Calculated properties

Formula, Symmetry, System, Theory, Remark, Result, observed
HgSn2PbTe4, "Cmmm, orthorhombic", -, r2SCAN, -, unit-cell edge length a 8.925 Å; lattice constant b 12.75 Å; lattice parameter c 4.477 Å; density 7.537 g/cm3; average nearest-neighbour interatomic distance 3.139 Å, -
VB2O4, "P2_1/c, monoclinic", -, r2SCAN+DMFT at 600 K, -, magnetic-ion contribution to the states at the poorer edge of the DMFT gap (0 if there is no gap or a wide band sets it) 88 %, -
SbSe2, "C2/m, monoclinic", C2 before optimization, SCAN0, doubtful: it includes the strain energy of another functional's geometry, energy relative to the C2/m phase 0.24 meV atom⁻¹, -
ZrSc3K3S8, "R-3m, rhombohedral", -, r2SCAN, -, density of states effective mass for electrons 0.86 m_0; effective DOS Nc (T = 300 K) 2e+19 cm⁻³; energy difference between the first and second conduction bands 0.12 eV; hole mass 0.73 m_0; mdh* 1.9 m_0; Nv at 300 K 6.7e+19 cm⁻³, -
Ca3AsN(100)/BP(110) interface, -, -, r2SCAN+rVV10, -, ideal work of separation (W_sep) 1.12 J/m2; shortest interatomic distance across the interface 2.97 Å, -
CrPrO4Cl, "C2/m, monoclinic", -, r2SCAN shifted to the HSE06 gap, -, RI (long-wavelength limit) 2.03; electronic contribution to the dielectric constant 4.14; index of refraction at 589 nm 2.12; static electronic birefringence 0.164; optical birefringence at 589 nm 0.190; V-number 14, -
amorphous 78.8SiO2-12.7La2O3-8.5Sc2O3 (mol%), -, -, a learned potential, -, density 3.368 g/cm3; number density of atoms 69.086 atoms/nm³; mean coordination of the cations 4.864, -
PdRh2Hf, "P4/mmm, tetragonal", -, r2SCAN, -, imaginary part of the dielectric constant due to interband transitions at 3 eV 25; imaginary part of the dielectric constant due to interband transitions at 5 eV 10, -
CuHfSiAs, "P4/nmm, tetragonal", -, r2SCAN, -, N(EF) including spin-orbit coupling 0.15 per eV per atom, -
InRb2Sb2, "C2/m, monoclinic", -, r2SCAN+rVV10, -, "bare plasma frequency ωpl 0.86 eV; rms electron group velocity at EF 1.80 ×10⁵ m/s; ρ0λ product 146 ×10⁻¹⁶ Ω m²; lowest Drude plasma frequency 0.37 eV; ωp,max 1.36 eV; ρ0λ along the best axis 63.5 ×10⁻¹⁶ Ω m²", -
layered perovskite TiSr2O4, -, -, r2SCAN, -, density of states effective mass for electrons 2.0 m_0; effective DOS Nc (T = 300 K) 6.8e+19 cm⁻³; energy difference between the first and second conduction bands 0.76 eV; hole mass 1.7 m_0; mdh* 3.6 m_0; Nv at 300 K 1.7e+20 cm⁻³, -
R-3m PtCoO2(0001) on P63/mcm Hf5Al3N(0001), -, -, r2SCAN+rVV10, -, ideal work of separation (W_sep) 6.58 J/m2; shortest interatomic distance across the interface 2.34 Å; contact potential difference Φ(PtCoO2) − Φ(Hf5Al3N) 1.20 eV, -
Bi2CmO4I, P4/mmm, -, r2SCAN, -, E_above_hull 0.0 meV atom⁻¹; cohesive energy (E_coh) 4.61 eV atom⁻¹; density 9.28 g/cm3; M_tot 0.00 μB per formula unit; spin-orbit-corrected formation energy per atom -1.862 eV atom⁻¹, -
ZnV4S8, F-43m, -, r2SCAN shifted to the HSE06 gap, -, "RI (long-wavelength limit) 3.35; electronic contribution to the dielectric constant 11.2; index of refraction at 589 nm 4.19; E_onset (direct absorption, α = 1/μm) 1.57 eV; calculated absorption onset relative to the band gap 0.13 eV; E_onset (direct absorption, α = 10/μm) 1.61 eV", -
SnPd3, "Fm-3m, cubic", -, WC, -, V/N 15.9 A^3/atom, SnPd3 (Pm-3m): volume 15.61 Å³/atom (diffraction)
Sn3In5Au3Cu, "Cm, monoclinic", -, HSE06, -, calculated E_gap 0.00 eV, -
gamma-Ge3N4, Fd-3m, holes, r2SCAN with spin–orbit coupling, -, S at carrier concentration 1e+18 cm⁻³ and T = 300 K 768 uV/K; S at carrier concentration 1e+19 cm⁻³ and T = 300 K 570 uV/K; S at carrier concentration 1e+20 cm⁻³ and T = 300 K 372 uV/K; S at carrier concentration 1e+21 cm⁻³ and T = 300 K 183 uV/K, -
In4Zr3Sc, "P4/mmm, tetragonal", -, r2SCAN, -, slope of ln(magnetic moment) vs. ln(volume) 1.04; K 92.7 GPa, -
AlMnPd2, "P4/mmm, tetragonal", -, r2SCAN, -, ratio of absorption cross-section to particle volume for a small sphere suspended in water at wavelengths of 400 to 700 nm 20 μm²/μm³; ratio of absorption cross-section to particle volume for a small sphere suspended in water at wavelengths of 700 to 1350 nm 5.9 μm²/μm³, -
Ru6MgP4, "P-6m2, hexagonal", -, r2SCAN, -, Tc (μ* = 0.10) 0.79 K; Tc (μ* = 0.16) 0.13 K, -
CaRb2P2O6, "R-3m, rhombohedral", at T = 300 K, r2SCAN, -, phonon thermal conductivity along the a axis 2.5 W/m-K; lattice contribution to the b-axis thermal conductivity 2.5 W/m-K; lattice thermal conductivity along the c axis 1.9 W/m-K, -
PdMn2Te4, "Fd-3m, cubic", -, r2SCAN+rVV10, -, total magnetic moment per atom 0.93 Bohr magnetons per atom, -
Cs2Sb4O11, "C2/m, monoclinic", -, r2SCAN, -, B/G 1.95; longitudinal elastic wave velocity (vl) 5.17 km/s; transverse acoustic velocity 2.85 km/s; mean sound speed 3.18 km/s; Debye characteristic temperature 374 K; minimum lattice thermal conductivity κ_min 0.94 W/m-K, -
InGaBAlP4, "Pm, monoclinic", -, PET-OMAD-S (machine-learned potential), -, V/N 19.0 A^3/atom, -